{"formula": "tetragonal In2AlP2As", "sg": "I-4m2", "xc": "GFN1-xTB (tight binding)", "atomic volume [A^3/atom]": 25}
{"formula": "hexagonal Li3V2B6", "sg": "P-6m2", "xc": "r2SCAN meta-GGA", "atomic volume [A^3/atom]": 10}
{"formula": "ZrTiAs2", "sg": "P63mc", "xc": "r2SCAN meta-GGA", "atomic volume [A^3/atom]": 19}
{"formula": "Cs3KCl4", "sg": "Pm-3m", "xc": "PET-OMAD-S (machine-learned potential)", "atomic volume [A^3/atom]": 39}
{"formula": "orthorhombic Tl2PdS2", "sg": "Pbam", "xc": "r2SCAN+rVV10", "atomic volume [A^3/atom]": 23}
{"formula": "orthorhombic Sc3PtAu3Al2", "sg": "Amm2", "case": "nonmagnetic calculation", "xc": "r2SCAN meta-GGA", "atomic volume [A^3/atom]": 18}
{"formula": "monoclinic Bi2Hg3S2Cl8", "sg": "C2/m", "xc": "DFT (PBE)", "atomic volume [A^3/atom]": 29, "lab value": "volume = 26.40 Å³/atom (293 K, diffraction)"}
{"formula": "rhombohedral RuMo", "sg": "R-3m", "xc": "DFT (PBEsol)", "atomic volume [A^3/atom]": 14}
{"formula": "monoclinic RbRh2VSe6", "sg": "C2/m", "xc": "r2SCAN+rVV10", "atomic volume [A^3/atom]": 27}
{"formula": "FeTlAs", "sg": "P4/mmm", "xc": "r2SCAN meta-GGA", "atomic volume [A^3/atom]": 22}
{"formula": "rhombohedral KNbO3", "sg": "R3m", "xc": "r2SCAN+rVV10", "atomic volume [A^3/atom]": 13, "lab value": "KNbO3 (P4mm): volume = 12.98 Å³/atom (diffraction)"}
{"formula": "NiSbO4", "sg": "P2/c", "xc": "r2SCAN+U", "atomic volume [A^3/atom]": 10}
{"formula": "KNaNi2F6", "sg": "R32", "xc": "r2SCAN+rVV10", "atomic volume [A^3/atom]": 12}
{"formula": "rhombohedral NiHg3In", "sg": "R-3m", "xc": "r2SCAN meta-GGA", "atomic volume [A^3/atom]": 22}
{"formula": "monoclinic BaC2N2S2", "sg": "C2/c", "xc": "PET-OMat-S (machine-learned potential)", "atomic volume [A^3/atom]": 23, "lab value": "volume = 21.29 Å³/atom (diffraction)"}
{"formula": "hexagonal Cs2Zn3SnSb4", "sg": "P-6m2", "xc": "r2SCAN meta-GGA", "atomic volume [A^3/atom]": 41}
{"formula": "rhombohedral Ta2W3", "sg": "R-3m", "xc": "PBE+rVV10L", "atomic volume [A^3/atom]": 17}
{"formula": "tetragonal LaMn2Al2", "sg": "I4/mmm", "xc": "r2SCAN meta-GGA", "atomic volume [A^3/atom]": 21}
{"formula": "Nd2Au3Sn6", "sg": "I4mm", "xc": "r2SCAN meta-GGA", "atomic volume [A^3/atom]": 25}
{"formula": "InGaAsP3", "sg": "P3m1", "xc": "GFN1-xTB (tight binding)", "atomic volume [A^3/atom]": 23}
{"formula": "rhombohedral ZnGeN2", "sg": "R-3m", "case": "biaxially strained by -1% in the (0001) plane", "xc": "PBE+U", "atomic volume [A^3/atom]": 10, "lab value": "unstrained ZnGeN2 (Pna21): volume = 11.40 Å³/atom (diffraction)"}
{"formula": "cubic CoCuAl2", "sg": "Fm-3m", "xc": "WC", "atomic volume [A^3/atom]": 12}
{"formula": "NaCl-type LuBi", "xc": "DFT (PBE)", "atomic volume [A^3/atom]": 30}
{"formula": "trigonal HgAs2O6", "sg": "P-31m", "xc": "r2SCAN meta-GGA", "atomic volume [A^3/atom]": 12, "lab value": "volume = 11.28 Å³/atom (293 K, diffraction)"}
{"formula": "cubic LiGa2Ge", "sg": "Fm-3m", "xc": "DFT (PBE)", "atomic volume [A^3/atom]": 19}
{"formula": "hexagonal ReB2", "sg": "P6_3/mmc", "case": "[0001] axis strained uniaxially by +0.5%", "xc": "DFT (PBEsol)", "atomic volume [A^3/atom]": 9, "lab value": "unstrained ReB2 (P63/mmc): volume = 9.08 Å³/atom (diffraction)"}
{"formula": "MgAl2O4 spinel", "case": "biaxially strained by -4.5% in the (001) plane", "xc": "rigid-ion Morse (force field)", "atomic volume [A^3/atom]": 9, "lab value": "unstrained MgAl2O4 (Fd-3m): volume = 9.45 Å³/atom (diffraction)"}
{"formula": "O3-NaScO2", "sg": "R-3m", "case": "at 4 GPa", "xc": "WC", "atomic volume [A^3/atom]": 11, "lab value": "NaScO2 (R-3m) at ambient pressure: volume = 11.77 Å³/atom (diffraction)"}
{"formula": "hexagonal Zr2B2S", "sg": "P-6m2", "xc": "r2SCAN+rVV10", "atomic volume [A^3/atom]": 13}
{"formula": "AgYCl6", "sg": "C2", "xc": "r2SCAN+rVV10", "atomic volume [A^3/atom]": 28}
{"formula": "C15 CaAl2", "xc": "vdW-DF-C09", "atomic volume [A^3/atom]": 21, "lab value": "volume = 21.49 Å³/atom (diffraction)"}
{"formula": "tetragonal Ca3MnAsF5", "sg": "P4/nmm", "xc": "r2SCAN+U", "atomic volume [A^3/atom]": 15}